Simulation summary

DFT (r2SCAN) run on NdAg₂Si₂ [I4/mmm] finished: V/N = 19.1 A^3/atom [measured: volume 18.97 Å³/atom (diffraction)]
r2SCAN+rVV10, harmonic run on rock-salt YBi finished: r2SCAN-calculated lowest optical vibrational frequency at Γ (minus sign for imaginary modes) = 143 cm^-1, highest Γ-point phonon frequency without LO-TO splitting (r2SCAN) = 143 cm^-1, lowest r2SCAN vibrational frequency among modes that double the unit cell (negative for an imaginary mode) = 51 cm^-1, largest imaginary phonon frequency (r2SCAN, given as negative, 0 if none) = 0 cm^-1, upper limit of the r2SCAN phonon spectrum = 175 cm^-1, average phonon frequency ⟨ω⟩ calculated with r2SCAN = 107 cm^-1
DFT (r2SCAN) run on Mg2CuZn [Cmcm] finished: volume-specific absorption cross-section σ_abs/V of a small sphere in H₂O (400–700 nm) = 8.7 μm²/μm³, volume-specific absorption cross-section σ_abs/V of a small sphere in H₂O (700–1350 nm) = 2.1 μm²/μm³
DFT (r2SCAN) run on Zr₃SiC₂ [P6₃/mmc] finished: Drude plasma frequency = 4.62 eV, vF,rms = 6.77 ×10⁵ m/s, λ × ρ0 = 16.4 ×10⁻¹⁶ Ω m², minimum plasma energy ħω_p = 4.43 eV, plasma frequency along the direction where it is highest = 4.72 eV, ρλ along the most favorable axis = 15.9 ×10⁻¹⁶ Ω m²